Simulation summary

1. matlockite lead chlorofluoride: r²SCAN, of the electrons alone, at long wavelengths optical birefringence 0.123, RI 2.083; vs experiment: refractive index = 2.15 (single crystal, at 420 nm)
2. CsSrBr3 [Cmcm]: optB86b-vdW ΔHf -2.09 eV per atom
3. K3AgBr4 [Pm-3m, No. 221]: optB86b-vdW theoretical density 3.55 g/cc, energy relative to competing phases 64 meV atom⁻¹
4. LiSrAs [Pnma]: r2SCAN optical dielectric constant 7.64
5. marcasite-type ruthenium diarsenide [Pnnm, No. 58], pressure: 4 GPa: PBEsol distance from As to its farthest first-shell neighbor 2.476 Å, relative volume variation -2.232 %
6. PbNiF8 [P-1, No. 2], NSP calculation: PBE theoretical density 4.57 g/cc, cohesive energy of the solid 3.28 eV per atom
7. AlNi [R-3m]: PBEsol ρab (phonon-limited, 300 K) 7.106 μΩ cm, phonon resistivity ρph parallel to c at room temperature 3.574 μΩ cm, electron-phonon coupling strength λ 0.192, electron mean free path λ (300 K) 18.52 nm; vs experiment: AlNi (Pm-3m): resistivity = 9.8 μΩ cm (295 K); AlNi (Pm-3m): resistivity = 9.3 μΩ cm (300 K)
8. alpha-SnO [P4/nmm]: HSE06 calculated direct band gap 2.71 eV; vs experiment: smallest direct gap = 2.27 eV